Zn6S5Se in P31m, neutral S vacancy (site 2 of 2), 36-atom cell | mBJ | calculated widest DOS gap near the Fermi level EF: 3.117 eV | calculated gap between the highest occupied and lowest unoccupied levels: 3.117 eV
alpha-PbO2-type GeO2 in Pbcn, Au on the Ge site (Au(Ge)), 1 in 16 | DD-RSH-CAM | calculated widest DOS gap near the Fermi level EF: 3.786 eV | calculated gap between the highest occupied and lowest unoccupied levels: 3.786 eV | total spin magnetic moment of the cell: 1 μ_B | maximum site-projected spin moment: 0.447 μ_B [observed: undoped GeO2 (amorphous): optical gap = 5.6 eV (absorption edge, fused glass)]
A-type Gd2O3 | DFT (PBEsol) | calculated widest DOS gap near the Fermi level EF: 2.998 eV | calculated gap between the highest occupied and lowest unoccupied levels: 2.998 eV [observed: Gd2O3 (cubic, Ia-3): band gap = 5.4 eV]
Na2WO4 in Fd-3m | DFT (PBEsol) | calculated widest DOS gap near the Fermi level EF: 4.936 eV | calculated gap between the highest occupied and lowest unoccupied levels: 4.936 eV
AgGa2LiSe4 in I-4, neutral Se-on-Ag antisite defect (Se(Ag)), 32-atom cell | r2SCAN50 | calculated widest DOS gap near the Fermi level EF: 3.793 eV | calculated gap between the highest occupied and lowest unoccupied levels: 3.793 eV | total spin magnetic moment of the cell: 1 μ_B | maximum site-projected spin moment: 0.490 μ_B [observed: undoped Li0.5Ag0.5GaSe2 (alloy, I-42d): band gap = 2.2 eV]
Al2Ga3N4P in Cm, neutral Al-on-Ga antisite defect (Al(Ga)) (site 1 of 3), 30-atom cell | r2SCAN-L | calculated widest DOS gap near the Fermi level EF: 0.664 eV | calculated gap between the highest occupied and lowest unoccupied levels: 0.664 eV
AlCl4Cs in Pnma, neutral Al vacancy (V(Al)), 24-atom cell | hybrid DFT (HSE06) (remark: doubtful: the cell, or its vacuum, may be too small for this result) | calculated widest DOS gap near the Fermi level EF: 2.349 eV | calculated gap between the highest occupied and lowest unoccupied levels: 2.349 eV
titanite-type CaGe2O5 in C2/c | HSE12s | calculated widest DOS gap near the Fermi level EF: 5.066 eV | calculated gap between the highest occupied and lowest unoccupied levels: 5.066 eV
C2N2PbS2 in C2/c, neutral native N interstitial (N(i)), 28-atom cell | HISS | calculated widest DOS gap near the Fermi level EF: 2.180 eV | calculated gap between the highest occupied and lowest unoccupied levels: 2.180 eV | total spin magnetic moment of the cell: 1 μ_B | maximum site-projected spin moment: 0.229 μ_B
AlH6IO4 in C2/c | DD-PBE0 | calculated widest DOS gap near the Fermi level EF: 7.138 eV | calculated gap between the highest occupied and lowest unoccupied levels: 7.138 eV
PbSe3 in Pnma | DFT (PBEsol) | calculated widest DOS gap near the Fermi level EF: 0.210 eV | calculated gap between the highest occupied and lowest unoccupied levels: 0.210 eV
Li3NbO4 in P2/c | DD-r2SCANH | calculated widest DOS gap near the Fermi level EF: 6.833 eV | calculated gap between the highest occupied and lowest unoccupied levels: 6.833 eV
Ba6S8Zr in Fm-3m, P on the S site (P(S)) (5-fold site), 1 in 16 | DFT (r2SCAN) | calculated widest DOS gap near the Fermi level EF: 1.633 eV | calculated gap between the highest occupied and lowest unoccupied levels: 0.000 eV
alpha-B3LaO6, In on the B site (In(B)) (3-fold site), 1 in 12 | hybrid DFT (HSE06) | calculated widest DOS gap near the Fermi level EF: 5.986 eV | calculated gap between the highest occupied and lowest unoccupied levels: 5.986 eV
Se3TeZr2, neutral Se vacancy (V(Se)) (site 3 of 3) in a sheet, 24-atom cell | DFT (r2SCAN) | calculated widest DOS gap near the Fermi level EF: 1.070 eV | calculated gap between the highest occupied and lowest unoccupied levels: 0.036 eV
AsHgP in R3m, Se on the P site (Se(P)), 1 in 16 | DFT (r2SCAN) (remark: doubtful: it relaxed to a cell whose proportions differ from the given one's by over 8%) | calculated widest DOS gap near the Fermi level EF: 0.739 eV | calculated gap between the highest occupied and lowest unoccupied levels: 0.000 eV
O6PbSc2Zr in R3, neutral Zr-on-Sc antisite defect (Zr(Sc)) (site 1 of 2), 70-atom cell | DD-RSH-CAM | calculated widest DOS gap near the Fermi level EF: 3.136 eV | calculated gap between the highest occupied and lowest unoccupied levels: 1.922 eV | total spin magnetic moment of the cell: 1 μ_B | maximum site-projected spin moment: 0.272 μ_B
MgAl10O16 in R3m, neutral O vacancy (site 4 of 8), 27-atom cell | evGW@r2SCAN | calculated widest DOS gap near the Fermi level EF: 5.508 eV | calculated gap between the highest occupied and lowest unoccupied levels: 5.508 eV
CdHgTe3Zn in P3m1, Ga on the Cd site (Ga(Cd)) (site 2 of 2), 1 in 8 | hybrid DFT (HSE06) | calculated widest DOS gap near the Fermi level EF: 0.550 eV | calculated gap between the highest occupied and lowest unoccupied levels: 0.000 eV
O6ScSr2Ta in C2/m, Ba on the Sr site (Ba(Sr)), 1 in 6 | r2SCANh | calculated widest DOS gap near the Fermi level EF: 4.781 eV | calculated gap between the highest occupied and lowest unoccupied levels: 4.781 eV
C6CuFeK2N6 in P-1, neutral N vacancy (V(N)) (site 3 of 3), 32-atom cell | hybrid DFT (HSE06) (remark: doubtful) | calculated widest DOS gap near the Fermi level EF: 1.320 eV
CsBaIrH6 in F-43m, Sn substituting for Ir, 1 in 8 | hybrid DFT (HSE06) | calculated widest DOS gap near the Fermi level EF: 3.322 eV | calculated gap between the highest occupied and lowest unoccupied levels: 0.558 eV | total spin magnetic moment of the cell: 1 μ_B | maximum site-projected spin moment: 0.031 μ_B
CoF6Pt in R-3 | hybrid DFT (HSE06) | calculated widest DOS gap near the Fermi level EF: 3.213 eV | calculated gap between the highest occupied and lowest unoccupied levels: 3.213 eV | maximum site-projected spin moment: 2.774 μ_B
InAl3P2As2 in P1 | B1WC | calculated widest DOS gap near the Fermi level EF: 1.787 eV | calculated gap between the highest occupied and lowest unoccupied levels: 1.787 eV